Simulation summary

Zr-Cu-Zn compound Zr$_{2}$CuZn$_{2}$ in C2/m
functional: r2SCAN meta-GGA
E above hull: 83 meV/atom
cohesive energy (E$_{coh}$): 3.86 eV atom⁻¹
N(E$_{F}$): 0.73 per eV per atom
band-structure Sommerfeld coefficient γ$_{band}$: 8.65 mJ/(mol K²)
mass density: 7.22 g/cm3

Co-Fe compound Co$_{2}$Fe in C2/c, +2.4% uniaxial strain along [010]
functional: PBEsol+DMFT
coefficient of the T-linear term in the electronic heat capacity: 35.91 mJ/(mol K²)

Sr3CaO4 in Cmmm
functional: r2SCAN meta-GGA
vibrational entropy S$_{vib}$ at T = 50 K: 11.2 J/(mol K)
vibrational entropy S$_{vib}$ at T = 100 K: 52.8 J/(mol K)
vibrational entropy S$_{vib}$ at T = 200 K: 140.0 J/(mol K)
vibrational entropy S$_{vib}$ at T = 298 K: 206.4 J/(mol K)
vibrational entropy S$_{vib}$ at T = 600 K: 336.8 J/(mol K)
vibrational entropy S$_{vib}$ at T = 1000 K: 436.8 J/(mol K)

1T-niobium disulfide (NbS2) in P$\bar{3}$m1, at 2 GPa
functional: PBEsol+DMFT
coefficient of the T-linear term in the electronic heat capacity: 4.719 mJ/(mol K²)
lab value: NbS2 (2H, P63/mmc) at ambient pressure: Sommerfeld coefficient 18 mJ/(mol K²) (approximate value)

Sc-Ru-Al compound Sc$_{2}$RuAl$_{3}$ in R$\bar{3}$m
functional: r2SCAN meta-GGA
E above hull: 35 meV/atom
cohesive energy (E$_{coh}$): 4.85 eV atom⁻¹
N(E$_{F}$): 0.64 per eV per atom
band-structure Sommerfeld coefficient γ$_{band}$: 9.00 mJ/(mol K²)
mass density: 4.40 g/cm3

barium copper vanadium sulfide (Ba$_{2}$Cu$_{3}$VS$_{6}$) in C2/c
functional: r2SCAN meta-GGA
vibrational entropy S$_{vib}$ at T = 50 K: 72 J/(mol K)
vibrational entropy S$_{vib}$ at T = 100 K: 173 J/(mol K)
vibrational entropy S$_{vib}$ at T = 200 K: 324 J/(mol K)
vibrational entropy S$_{vib}$ at T = 298 K: 430 J/(mol K)
vibrational entropy S$_{vib}$ at T = 600 K: 629 J/(mol K)
vibrational entropy S$_{vib}$ at T = 1000 K: 780 J/(mol K)

niobium boride (Nb$_{2}$B$_{3}$) in Cmcm
functional: PBEsol+DMFT
coefficient of the T-linear term in the electronic heat capacity: 3.500 mJ/(mol K²)

La-Y-Pd compound LaYPd$_{2}$ in P4/mmm
functional: PBEsol+DMFT
coefficient of the T-linear term in the electronic heat capacity: 7.948 mJ/(mol K²)

rubidium oxide (RbO) in Immm
functional: PET-OMAD-S (machine-learned potential)
minimum optical phonon frequency ω$_{min}$ at the Γ point (imaginary modes negative): 90.92 1/cm
average linear thermal expansion coefficient at 300 K: 27.78 ppm/K
thermodynamic Grüneisen parameter γ$_{th}$ at 300 K: 1.350
Cp (300 K): 46.44 J/(mol K)
entropy at 298.15 K: 72.06 J/(mol K)

Ag$_{2}$Ca$_{3}$Co$_{2}$N$_{2}$Sr in Fmmm
functional: PBEsol+DMFT
coefficient of the T-linear term in the electronic heat capacity: 19.50 mJ/(mol K²)

Sr-Zn-Ga compound Sr$_{6}$ZnGa$_{3}$ in P2$_{1}$/m
functional: r2SCAN meta-GGA
E above hull: 62 meV/atom
cohesive energy (E$_{coh}$): 2.36 eV atom⁻¹
N(E$_{F}$): 0.89 per eV per atom
band-structure Sommerfeld coefficient γ$_{band}$: 21.0 mJ/(mol K²)
mass density: 3.70 g/cm3

lanthanum copper germanide (La$_{4}$CuGe$_{3}$) in Pmm2
functional: r2SCAN meta-GGA
E above hull: 121 meV/atom
cohesive energy (E$_{coh}$): 4.65 eV atom⁻¹
N(E$_{F}$): 0.53 per eV per atom
band-structure Sommerfeld coefficient γ$_{band}$: 10.08 mJ/(mol K²)
mass density: 6.47 g/cm3

scandium titanium vanadium phosphide (ScTiV$_{2}$P$_{2}$) in I4mm, on the lattice of ScZrV2P2
functional: PBEsol+DMFT
coefficient of the T-linear term in the electronic heat capacity: 7.104 mJ/(mol K²)

Ir-Ti-In compound Ir$_{2}$TiIn in P4/mmm
functional: r2SCAN meta-GGA
E above hull: 50 meV/atom
cohesive energy (E$_{coh}$): 5.98 eV atom⁻¹
N(E$_{F}$): 0.37 per eV per atom
band-structure Sommerfeld coefficient γ$_{band}$: 3.52 mJ/(mol K²)
mass density: 14.28 g/cm3
ΔE$_{f}$ with SOC: -0.623 eV atom⁻¹

rubidium thallium neptunium selenide (Rb$_{3}$Tl$_{2}$NpSe$_{6}$) in C2/m
functional: r²SCAN+rVV10
E above hull: 79 meV/atom
cohesive energy (E$_{coh}$): 3.42 eV atom⁻¹
N(E$_{F}$): 0.42 per eV per atom
band-structure Sommerfeld coefficient γ$_{band}$: 11.9 mJ/(mol K²)
mass density: 6.14 g/cm3
ΔE$_{f}$ with SOC: -1.048 eV atom⁻¹

PdAuSb4 in P4/mmm
functional: PBEsol+DMFT
coefficient of the T-linear term in the electronic heat capacity: 5.226 mJ/(mol K²)

ZnGa2AlAs4 in I-42m
functional: r2SCAN meta-GGA
E above hull: 64 meV/atom
cohesive energy (E$_{coh}$): 3.15 eV atom⁻¹
N(E$_{F}$): 0.33 per eV per atom
band-structure Sommerfeld coefficient γ$_{band}$: 6.16 mJ/(mol K²)
mass density: 4.87 g/cm3

aluminum niobate (AlNbO$_{4}$) in P2/c
functional: PET-OMAD-S (machine-learned potential)
minimum optical phonon frequency ω$_{min}$ at the Γ point (imaginary modes negative): 149.4 1/cm
average linear thermal expansion coefficient at 300 K: 5.439 ppm/K
thermodynamic Grüneisen parameter γ$_{th}$ at 300 K: 1.090
Cp (300 K): 107.40 J/(mol K)
entropy at 298.15 K: 88.14 J/(mol K)
lab value: AlNbO4 (C2/m): heat capacity 98.88 J/(mol K) (polycrystal, 273 K, DSC)

Mo-Ni-Pt compound MoNi$_{3}$Pt$_{2}$ in C2/m
functional: r2SCAN meta-GGA
E above hull: 85 meV/atom
cohesive energy (E$_{coh}$): 5.27 eV atom⁻¹
N(E$_{F}$): 0.90 per eV per atom
band-structure Sommerfeld coefficient γ$_{band}$: 12.78 mJ/(mol K²)
mass density: 14.21 g/cm3
ΔE$_{f}$ with SOC: -0.105 eV atom⁻¹

Sm-Rh-Sn compound SmRhSn in P$\bar{6}$2m
functional: r2SCAN meta-GGA
V(300 K): 21.90 A^3/atom
mass density at 300 K: 9.40 g/cm3
static-lattice bulk modulus: 113 GPa
bulk modulus B at 0 K: 110 GPa
bulk modulus B at 300 K: 102 GPa
Cp at 300 K: 75.9 J/(mol K)

Ti-Rh-Al compound TiRh$_{4}$Al$_{3}$ in P4/mmm
functional: r2SCAN meta-GGA
E above hull: 11 meV/atom
cohesive energy (E$_{coh}$): 5.76 eV atom⁻¹
N(E$_{F}$): 0.51 per eV per atom
band-structure Sommerfeld coefficient γ$_{band}$: 9.60 mJ/(mol K²)
mass density: 8.24 g/cm3

bismuth copper sulfide (BiCu$_{3}$S$_{4}$) in Pmn2$_{1}$
functional: r2SCAN meta-GGA
vibrational entropy S$_{vib}$ at T = 50 K: 45.6 J/(mol K)
vibrational entropy S$_{vib}$ at T = 100 K: 108.8 J/(mol K)
vibrational entropy S$_{vib}$ at T = 200 K: 211.2 J/(mol K)
vibrational entropy S$_{vib}$ at T = 298 K: 282.4 J/(mol K)
vibrational entropy S$_{vib}$ at T = 600 K: 416.8 J/(mol K)
vibrational entropy S$_{vib}$ at T = 1000 K: 517.6 J/(mol K)

Se$_{2}$SnTe$_{2}$V in P3m1
functional: PBEsol+DMFT
coefficient of the T-linear term in the electronic heat capacity: 23.610 mJ/(mol K²)

cadmium gallium tin arsenide (CdGa$_{2}$SnAs$_{4}$) in I$\bar{4}$2m
functional: r²SCAN+rVV10
heat capacity C$_{v}$ at 50 K: 65.6 J/(mol K)
heat capacity C$_{v}$ at 100 K: 128.0 J/(mol K)
heat capacity C$_{v}$ at 200 K: 175.2 J/(mol K)
heat capacity C$_{v}$ at 298 K: 188.0 J/(mol K)
heat capacity C$_{v}$ at 600 K: 196.8 J/(mol K)
heat capacity C$_{v}$ at 1000 K: 198.4 J/(mol K)